DFT results

## Au<sub>2</sub>CrNi [I-4m2], -3.6% uniaxial strain along [110]
PBEsol results
density of states N(E) averaged over approximately E<sub>F</sub> ± 0.4 eV: 0.869 states/eV per atom
max. atomic spin moment m<sub>s</sub>: 3.123 μB
σ (uniaxial, tension positive): -9.885 GPa

## Se<sub>2</sub>SiY<sub>3</sub> [Immm]
r2SCAN results
PDOS(E<sub>F</sub>) of yttrium 4d orbitals per eV per atom of Y: 0.45
PDOS(E<sub>F</sub>) of silicon 3p orbitals per eV per atom of Si: 0.11
PDOS(E<sub>F</sub>) of selenium 4p orbitals per eV per atom of Se: 0.057

## rhombohedral samarium oxyfluoride, fluorine self-interstitial
r²SCAN with HSE06 band edges results
remark: 4f levels left out
charge-state transition level (+/-) referenced to the VBM: 1.40 eV
charge-state transition level (+/-) under the CBM: 4.84 eV

## MoSi<sub>8</sub>Ti<sub>6</sub>W [Cmmm]
PBEsol results
volume: 14 Å3/atom

## Ba<sub>2</sub>Se<sub>2</sub>Te [I4/mmm]
r²SCAN+rVV10 results
energy above hull (E<sub>hull</sub>): 30 meV atom⁻¹
atomization energy per atom: 4.36 eV atom⁻¹
density: 5.46 g/cm^3
formation energy with SOC: -1.884 eV atom⁻¹

## MnO<sub>12</sub>P<sub>3</sub>SrTi [Cc]
HSE06 results
max. abs. magnetic moment per Mn atom (within atomic spheres): 3.29 μB

## tetragonal Mo5Si3 [I4/mcm]
r2SCAN results
real part ε<sub>1</sub> of the complex permittivity for 633 nm light: 1.0
optical dielectric constant (imaginary part, 633 nm): 22

## Ti (titanium) [P6/mmm], +1.5% uniaxial strain along [0001], other dimensions held
PBEsol results
lowest optical phonon frequency at Γ (imaginary shown as negative): 130.2 cm⁻¹

## CoSc<sub>2</sub>Zn(103) slab [P4/mmm]
r2SCAN results
surface energy: 1.6 J m-2

## CoTa [Pm-3m]
r2SCAN results
remark: not the ground state
Debye temperature derived from elastic moduli: 365.6 K

## BaMoON2 [C2221]
r2SCAN results
bulk modulus B: 116 GPa

## CdS<sub>7</sub>Zn<sub>6</sub> [R3m], +3.6% shear strain between [11-20] and [0001]
HSE06 results
computed electronic band gap: 2.7 eV

## ErCuS2 [Pnma], interstitial Er
r²SCAN with HSE06 band edges results
E<sub>ZPL</sub> (hole capture, initial charge +2): 1.71 eV
relaxation energy for hole capture in charge state +2: 0.36 eV
mean phonon energy ħω for hole capture at q = +2: 22 meV
lower bound on the HR factor for hole capture at charge +2: 16.3
classical barrier for nonradiative hole capture in charge state +2: 1.25 eV
luminescence peak if a centre of charge +2 captures a hole radiatively: 1.35 eV

## C<sub>6</sub>H<sub>6</sub>NO<sub>6</sub>P [P2<sub>1</sub>]
r²SCAN+rVV10 results
electron effective mass along [010]: 1.6 m₀
electron effective mass along the a axis: 2.7 m₀

## LiFePO4 [Pnma]
BEEF-vdW results
remark: in its own antiferromagnetic order
net magnetization: 0.0 μB per atom
experiment: saturation moment per atom = 0.6286 μB (orthorhombic olivine, single crystal, in a saturating field, 5 K, pulsed-field magnetization)

## scheelite-type zirconium germanate, -1.5% biaxial strain in the (001) plane
HSE06 results
lowest optical phonon frequency at Γ (imaginary shown as negative): 169.0 cm⁻¹

## ClFeO<sub>5</sub>Te<sub>2</sub> [P2<sub>1</sub>/c]
r²SCAN+U+rVV10 results
energy above hull (E<sub>hull</sub>): 5 meV atom⁻¹
density: 4.93 g/cm^3
formation energy with SOC: -1.253 eV atom⁻¹

## GePt<sub>5</sub> [C2/m]
r2SCAN results
L* value: 84
CIELAB a*: 0.00
colour coordinate b*: 6
C*<sub>ab</sub>: 6

## Zr35Ti36TaAl36 [R-3m], no spin
r2SCAN results
density: 5.05 g/cm^3
atomization energy per atom: 5.04 eV atom⁻¹
electronic DOS g(E<sub>F</sub>): 0.898 per eV per atom

## AsInNi<sub>6</sub> [P4/mmm]
r2SCAN results
unscreened Drude ħω_p: 2.39 eV
lowest-energy plasmon: 17.07 eV
−Re(ε)/Im(ε) at a wavelength of 633 nm: 0.70
solar-weighted absorptance of an optically thick sample: 35 %
visible light transmission (VLT) through a 10 nm film: 26 %
width of the photon-energy range with hyperbolic dispersion: 0.00 eV

## KNaO<sub>5</sub>SmTa [P4/nmm], missing oxygen atom, site 8j at 0.02 0.02 0.67, in the growth that favours it most
r²SCAN with HSE06 band edges results
remark: further charges may be stable
formation energy at the VBM for charge state +2: -6.25 eV
formation energy at the VBM for charge state +1: -2.47 eV
formation energy at the VBM for charge state 0: 1.35 eV

## Cl<sub>6</sub>PoTl<sub>2</sub> [P2<sub>1</sub>/c]
r²SCAN+rVV10 results
thallium electric field gradient (V<sub>zz</sub>): 3.63 ×10²¹ V/m²
EFG asymmetry (Tl): 0.62
polonium electric field gradient (V<sub>zz</sub>): 0.74 ×10²¹ V/m²
EFG asymmetry (Po): 0.99

## Ga<sub>16</sub>In<sub>7</sub>N<sub>24</sub>Re(10-1) slab [Pm]
r2SCAN results
surface energy: 1.5 J m-2

## Ti4SiC3 [P63/mmc]
r2SCAN results
computed electronic band gap: 0.0 eV